Calculated properties

Q: What does GGA-PBEsol give for Mn2SiTi (space group Fm-3m)?
A: The ΔE_f is -0.60 eV atom⁻¹.

Task: estimate the r²SCAN result for Co2Sc2Sn (space group Immm).
Answer: volume scaling exponent of the magnetic moment 3.14 and modulus of hydrostatic compression 97.8 GPa

Task: estimate the r²SCAN result for the (010) surface of IrIn2 (space group Fddd) (ending in In over Ir2In2).
Answer: directionally averaged tensile surface stress 1.2 N/m

Q: What does r²SCAN give for ordered Mg0.4Cd0.2Zn0.4O (space group R-3m) (uniaxial strain ε = -0.75% along [1-100])?
A: The elastic strain energy is 0.499 meV per atom and the stress along the uniaxial loading direction (positive for tension) is -1.683 GPa.

Task: estimate the r2SCAN0 result for C15 Fe2Zr.
Answer: ΔE_f -0.16 eV atom⁻¹
Experiment gives Fe2Zr (Fd-3m) a formation enthalpy of -0.259 eV per atom (at 298 K, from a review of thermodynamic studies).

Task: estimate the r²SCAN result for Sr2Pt3O8 (space group R-3m).
Answer: phonon cut-off frequency ν_max 659 cm-1, highest longitudinal-optic mode frequency at the Brillouin zone centre 658 cm-1, DOS-weighted average phonon frequency ω_av 364 cm-1, Debye temperature θ_D from the average phonon frequency 699 K, maximum phonon gap width Δω_max 15 cm-1 and ZPE 67.7 meV per atom

Task: estimate the r2SCAN+rVV10 result for Se3Zr (space group P21/m).
Answer: energy barrier for interlayer sliding 2.48 meV/Å^2 and sliding energy barrier (higher value if there are two interlayer gaps) 2.48 meV/Å^2

Task: estimate the r2SCAN+rVV10 result for K3Y2US6 (space group C2/m).
Answer: conduction-band effective mass 0.48 m0

Task: estimate the GGA-PBEsol result for CsTlIn2I4 (space group P2/m).
Answer: length of lattice vector a 8.634 Å, lattice constant b 4.963 Å and c-axis lattice parameter 8.643 Å

Q: What does r²SCAN give for Ni6PtRu (space group P4/mmm)?
A: The maximum ρλ over the transport axes is 8.14 ×10⁻¹⁶ Ω m² and the spin polarisation of the current is 50 %.

Task: estimate the r2SCAN with HSE06 band edges result for C on Si's site in FeSi2 (space group Cmce) (site 16g at 0.13 0.04 0.73).
Answer: 0–0 transition energy for electron capture starting from charge state +1 1.21 eV, lattice relaxation energy for electron capture by the +1 charge state 0.20 eV, mean phonon energy E_ph for capture of an electron by the +1 charge state 48 meV and free-to-bound emission peak (radiative electron capture, initial q = +1) 1.01 eV

Q: What does r2SCAN+rVV10 give for K4PbSe6Si2 (space group C2)?
A: The calculated minimum direct band gap with spin-orbit coupling is 2.22 eV.

Task: estimate the PBE0 result for C on N's site next to P on Si's site in β-Si3N4 (space group P63/m).
Answer: trap level E_t − E_v (+1/+2) 0.73 eV, trap level E_t − E_v (0/+1) 1.40 eV and trap level E_t − E_v (-2/0) 5.20 eV

Task: estimate the r²SCAN result for AgNTi3 (space group Pm-3m).
Answer: volume scaling exponent of the magnetic moment 3.89 and modulus of hydrostatic compression 173 GPa

Q: What does HSE give for a random alloy of Ca2Ge0.125Si0.875O4 (space group Pnma)?
A: The calculated band-gap energy (incl. SOC) is 5.84 eV, the calculated smallest direct band-gap energy E_g,dir is 6.02 eV and the calculated bandgap bowing coefficient b is 0.31 eV.

Q: What does r2SCAN+rVV10 give for Nb3B2(100) on an AlSb(110) substrate?
A: The shortest interatomic distance across the interface is 2.10 Å and the interface dipole potential step ΔV is -0.38 eV.

Task: estimate the r2SCAN with HSE06's shift result for Ge32S18Te50 glass (remark: a learned potential made the glass; this method failed a lab check: Tauc gap, between like materials).
Answer: calculated optical band gap E_g from the Tauc plot 0.670 eV

Task: estimate the r²SCAN result for AlSr2Zn3 (space group Fmmm).
Answer: absorption cross section per unit volume of a small sphere in water from 400 to 700 nm 40 μm²/μm³ and absorption cross section per unit volume of a small sphere in water from 700 to 1350 nm 4.4 μm²/μm³

Task: estimate the HSE result for Bi2NaO6Ta (space group R3) (R3 atomic arrangement with 46% mixed pairs).
Answer: calculated bandgap 3.75 eV

Q: What does r2SCAN+U give for FeO8SbSr4 (space group Cmmm)?
A: The calculated bandgap is 2.53 eV.

Task: estimate the r²SCAN result for B4BiIn3O12(10-14) surface (space group R-3c).
Answer: γ_surf 0.99 J/m2

Task: estimate the r2SCAN+rVV10 with HSE06 band edges result for N on Se's site in rhombohedral Bi2Se3 (space group R-3m) (site 6c at 0 0 0.21, in the growth that favours it most) (remark: further charges may be stable).
Answer: defect formation energy at mid-gap 3.02 eV

Task: estimate the r2SCAN+U+rVV10 result for I4LiTi (space group P2/m).
Answer: absolute value of the spin moment μ_S at the Ti site (SOC included) 0.97 μB and total spin magnetic moment with spin-orbit coupling 1.00 μB per formula unit

Task: estimate the SevenNet-0 (machine-learned potential) result for MnPt4Sc (space group F-43m).
Answer: volume per atom 17.4 Å³ per atom